Computed values

According to PBEsol, Cd2CaAs2 (P-3m1) has a 298.15 K entropy of 200.20 J/(mol K).

At the r2SCAN level, IrRuLa4 (Cmmm) shows an energy above the convex hull of 18 meV per atom, an E_coh per atom of 5.34 eV/atom, a Fermi-level density of states of 0.65 per eV per atom, an unrenormalized Sommerfeld coefficient γ_0 of 9.24 mJ/(mol K²), a D_calc of 7.14 g/cm³ and a ΔH_f (incl. SOC) of -0.467 eV/atom.

According to r2SCAN, Ir3MgB4 (Cmcm) has an energy above the convex hull of 42 meV per atom, an E_coh per atom of 6.31 eV/atom, a Fermi-level density of states of 0.17 per eV per atom, an unrenormalized Sommerfeld coefficient γ_0 of 3.12 mJ/(mol K²), a D_calc of 12.45 g/cm³ and a ΔH_f (incl. SOC) of -0.315 eV/atom.

At the r2SCAN level, BiPd2Y2 (P4/mbm) shows an energy above the convex hull of 82 meV per atom, an E_coh per atom of 4.67 eV/atom, a Fermi-level density of states of 0.62 per eV per atom, an unrenormalized Sommerfeld coefficient γ_0 of 7.30 mJ/(mol K²), a D_calc of 8.77 g/cm³ and a ΔH_f (incl. SOC) of -0.901 eV/atom.

According to PBEsol+DMFT, the NiCoTa (100) surface (I4mm) (6.2 Å slab) has a γ_el of 12.225 mJ/(mol K²).

According to r2SCAN, Sn2Ca5 (Ibam) has an energy above the convex hull of 58 meV per atom, an E_coh per atom of 3.02 eV/atom, a Fermi-level density of states of 0.05 per eV per atom, an unrenormalized Sommerfeld coefficient γ_0 of 0.91 mJ/(mol K²), a D_calc of 3.23 g/cm³ and a ΔH_f (incl. SOC) of -0.599 eV/atom.

According to r2SCAN, Zn8Ni3Y3 (Immm) has an energy above the convex hull of 44 meV per atom, an E_coh per atom of 3.09 eV/atom, a Fermi-level density of states of 0.48 per eV per atom, an unrenormalized Sommerfeld coefficient γ_0 of 15.7 mJ/(mol K²) and a D_calc of 6.94 g/cm³.

At the r2SCAN level, Bi2Au2Ag (P4/mbm) shows an energy above the convex hull of 119 meV per atom, an E_coh per atom of 2.78 eV/atom, a Fermi-level density of states of 0.36 per eV per atom, an unrenormalized Sommerfeld coefficient γ_0 of 4.25 mJ/(mol K²), a D_calc of 13.11 g/cm³ and a ΔH_f (incl. SOC) of 0.108 eV/atom.

According to PBEsol+DMFT, InRhHf4 (P4/mmm) has a γ_el of 10.626 mJ/(mol K²).

At the r2SCAN level, Ba2Pd3Al9 (C2/c) shows an energy above the convex hull of 79 meV per atom, an E_coh per atom of 3.99 eV/atom, a Fermi-level density of states of 0.22 per eV per atom, an unrenormalized Sommerfeld coefficient γ_0 of 7.4 mJ/(mol K²) and a D_calc of 5.20 g/cm³.

According to r2SCAN, Y7SiSe5 (Cmcm) has an energy above the convex hull of 59 meV per atom, an E_coh per atom of 5.25 eV/atom, a Fermi-level density of states of 0.48 per eV per atom, an unrenormalized Sommerfeld coefficient γ_0 of 14.8 mJ/(mol K²) and a D_calc of 5.40 g/cm³.

At the r2SCAN level, calcium carbodiimide (CaCN2) (R-3m) shows a mean coefficient of linear thermal expansion at T = 300 K of 8.810 ppm/°C, a mean Gruneisen parameter ⟨γ⟩ (300 K) of 0.964, a constant-pressure heat capacity at 300 K of 68.20 J/(mol K) and a 298.15 K entropy of 69.40 J/(mol K). When it is measured, the heat capacity is 83.2 J/(mol K) (F5_1, 298 K) and the standard entropy is 81.6 J/(mol K) (F5_1, 298 K).

According to r2SCAN, MgNa2SiO4 (Pc) has a S_vib at 50 K of 7.2 J/(mol K), a S_vib at 100 K of 32.8 J/(mol K), a S_vib at 200 K of 92.8 J/(mol K), a S_vib at 298 K of 144.0 J/(mol K), a S_vib at 600 K of 258.4 J/(mol K) and a S_vib at 1000 K of 354.4 J/(mol K).

According to r2SCAN, ZnPd3Sr4 (Pmm2) has an energy above the convex hull of 21 meV per atom, an E_coh per atom of 3.15 eV/atom, a Fermi-level density of states of 0.52 per eV per atom, an unrenormalized Sommerfeld coefficient γ_0 of 9.76 mJ/(mol K²) and a D_calc of 5.39 g/cm³.

According to r2SCAN, Zn6Cu5Ni (Immm) has an energy above the convex hull of 5 meV per atom, an E_coh per atom of 2.88 eV/atom, a Fermi-level density of states of 0.27 per eV per atom, an unrenormalized Sommerfeld coefficient γ_0 of 7.8 mJ/(mol K²) and a D_calc of 8.65 g/cm³.

At the PBEsol+DMFT level, vanadium(II) oxide (VO) (P4/nmm) ([100], [001] shear strain component = +2.25%) shows a γ_el of 5.612 mJ/(mol K²).

According to r2SCAN+rVV10, aluminum boron phosphorus oxide glass (Al0.52B0.35P0.13O1.63) (remark: a learned potential made the glass) has a vibrational entropy at 300 K of 1.60 k_B per atom and a ZPE of 108 meV per atom.

According to PBEsol+DMFT, ordered Ta0.75Nb0.25Ir2 (P1) has a γ_el of 5.037 mJ/(mol K²).

At the r2SCAN level, holmium trihydroxide (Ho(OH)3) (P63/m) shows a S_vib at 50 K of 7.0 J/(mol K), a S_vib at 100 K of 24.5 J/(mol K), a S_vib at 200 K of 66.5 J/(mol K), a S_vib at 298 K of 105.0 J/(mol K), a S_vib at 600 K of 191.8 J/(mol K) and a S_vib at 1000 K of 264.6 J/(mol K). When it is measured, the standard entropy is 130 J/(mol K) (298.15 K, low-temperature calorimetry).

At the r2SCAN level, AuCu3-type Pd3La shows an energy above the convex hull of 0.0 meV per atom, an E_coh per atom of 4.88 eV/atom, a Fermi-level density of states of 0.23 per eV per atom, an unrenormalized Sommerfeld coefficient γ_0 of 2.16 mJ/(mol K²) and a D_calc of 10.26 g/cm³. When it is measured, the Sommerfeld coefficient is 0.28 mJ/(mol K²) (polycrystal, low-temperature specific heat).

At the r2SCAN+rVV10 level, HgZnSe2 (I-42d) shows a S_vib at 50 K of 36.8 J/(mol K), a S_vib at 100 K of 77.2 J/(mol K), a S_vib at 200 K of 135.2 J/(mol K), a S_vib at 298 K of 172.4 J/(mol K), a S_vib at 600 K of 240.8 J/(mol K) and a S_vib at 1000 K of 291.6 J/(mol K).

At the r2SCAN level, Pt2Mg3 (P-3m1) shows an energy above the convex hull of 71 meV per atom, an E_coh per atom of 4.05 eV/atom, a Fermi-level density of states of 0.37 per eV per atom, an unrenormalized Sommerfeld coefficient γ_0 of 4.30 mJ/(mol K²), a D_calc of 8.38 g/cm³ and a ΔH_f (incl. SOC) of -0.712 eV/atom.

According to r2SCAN, Ba2Mg12In5 (R-3m) has an energy above the convex hull of 56 meV per atom, an E_coh per atom of 2.12 eV/atom, a Fermi-level density of states of 0.31 per eV per atom, an unrenormalized Sommerfeld coefficient γ_0 of 13.7 mJ/(mol K²) and a D_calc of 3.82 g/cm³.

According to PBEsol+DMFT, VS (Pnma) (+1.5% shear strain between [001] and [100]) has a γ_el of 6.904 mJ/(mol K²).